{"compound": "Zr3AlB4", "space_group": "Pmmm", "method": "r²SCAN", "shear modulus [GPa]": 153, "tensile modulus [GPa]": 360, "ν": 0.18, "mass per unit volume [g cm⁻³]": 5.77, "hydrostatic bulk modulus [GPa]": 183, "universal elastic anisotropy index": 0.54}
{"compound": "CrCoSbO6", "space_group": "P4_2nm", "method": "r²SCAN+U shifted to the HSE06 gap", "theoretical optical absorption onset relative to Eg [eV]": 0.08, "direct absorption edge (α = 10 μm⁻¹) [eV]": 2.29, "absorption coefficient at 589 nm from direct transitions [per μm]": 0.00, "ideal solar cell efficiency for a 0.5 μm thick absorber with direct absorption only [%]": 15.9}
{"compound": "Pt", "method": "BEEF-vdW", "atomic volume [Å^3/atom]": 15.9, "observed": "volume 15.08 Å³/atom (diffraction)"}
{"compound": "Cu5Au7Sn", "space_group": "Imm2", "method": "r²SCAN", "average Cu Bader charge [e]": 0.27, "average Au Bader charge [e]": -0.31, "average Sn Bader charge [e]": 0.82}
{"compound": "Ag2BaGeS4(001) (I-42m)/NdPdBi(100) (F-43m) heterojunction", "method": "r²SCAN+rVV10 with HSE06 band edges", "remark": "4f levels left out", "valence-band offset (Ag2BaGeS4 minus NdPdBi) [eV]": -1.33, "conduction-band offset (Ag2BaGeS4 minus NdPdBi) [eV]": 0.09}
{"compound": "Sr5Zr3F22", "space_group": "P21212", "system": "(001) surface, ending in Sr over Sr and 2 F, from the bulk band edges", "method": "HSE", "surface IP [eV]": 9.25}
{"compound": "Ca6SnO8", "space_group": "Fm-3m", "method": "r²SCAN", "average electron effective mass [mₑ]": 0.43}
{"compound": "AuPdZr4", "space_group": "P4/mmm", "method": "HSE", "lowest optical phonon frequency at Γ (imaginary shown as negative) [cm-1]": 62.32}